First-principles data

When C9H10ClCuNO3P (space group P-1, No. 2) is calculated with r²SCAN+rVV10, the volume is 10.7 Å³/atom.
When ZrPt2Ni (space group I4/mmm, No. 139) is calculated with r2SCAN meta-GGA, the volume is 15.3 Å³/atom.
We ran r²SCAN+rVV10 on SnGe3Se4 (space group R3m) and found that its volume is 24.1 Å³/atom.
We ran HSE06 hybrid DFT on Ag3LaGa2O6 (space group C2/m, No. 12) and found that its volume is 14.0 Å³/atom.
When Mg2Zn2In (space group Cmmm, No. 65) is calculated with r2SCAN meta-GGA, the volume is 19.1 Å³/atom.
When LiAg3I4 (space group I-42m, No. 121) (biaxially strained by +3% in the (001) plane) is calculated with PBEsol+D3, the volume is 32.7 Å³/atom.
When YMo5 (space group F-43m, No. 216) is calculated with r2SCAN meta-GGA, the volume is 17.9 Å³/atom.
When PbHfN2 (space group P-3m1, No. 164) is calculated with vdW-DF3-opt2, the volume is 16.0 Å³/atom.
We ran r2SCAN meta-GGA on Ba2Pu2O7 (space group Imma, No. 74) and found that its volume is 16.9 Å³/atom.
We ran r2SCAN meta-GGA on Sr3PoO6 (space group P2_1/c, No. 14) and found that its volume is 15.8 Å³/atom.
When InAl3GaPAs4 (space group Cm, No. 8) is calculated with DFT (PBEsol), the volume is 23.2 Å³/atom.
When CsKPdC2 (space group P3m1) is calculated with MACE-MPA-0 (machine-learned potential), the volume is 27.3 Å³/atom.
When SrNiTiS3 (space group P2_1/m, No. 11) is calculated with r2SCAN meta-GGA, the volume is 18.9 Å³/atom.
We ran r²SCAN+D3(BJ) on Hf3ZrSe3Te5 (space group P3m1, No. 156) (pressurized to 1 GPa) and found that its volume is 27.8 Å³/atom.
When Li3CdF6 (space group R3, No. 146) is calculated with r2SCAN meta-GGA, the volume is 10.6 Å³/atom.
When Rb2InBr5 (space group I4mm, No. 107) is calculated with r²SCAN+rVV10, the volume is 37.7 Å³/atom.
When LaYSe3 (space group Pnma, No. 62) is calculated with r²SCAN+rVV10, the volume is 26.2 Å³/atom.
When CdCN2 (R-3m) is measured, the volume is 13.10 Å³/atom (diffraction). When CdCN2 (space group R-3m) is calculated with PET-OMat-S (machine-learned potential), the volume is 13.7 Å³/atom.
When PbSi6C (space group P3m1, No. 156) is calculated with r2SCAN meta-GGA, the volume is 19.3 Å³/atom.
When Zr3NbC2N2 (space group P-6m2) is calculated with r²SCAN+D3(BJ), the volume is 11.9 Å³/atom.
When Lu5Sn3 (space group P6_3/mcm, No. 193) is calculated with r2SCAN meta-GGA, the volume is 26.1 Å³/atom.
Experimentally, GeS2 (I-42d) has a volume of 22.88 Å³/atom (diffraction). When GeS2 (space group Fd-3m, No. 227) is calculated with r²SCAN+rVV10, the volume is 19.3 Å³/atom.
We ran r2SCAN meta-GGA on Y2CoCuGe4 (space group Amm2, No. 38) and found that its volume is 17.9 Å³/atom.
When Tl5BrCl5 (space group C2/m, No. 12) is calculated with r²SCAN+rVV10, the volume is 32.4 Å³/atom.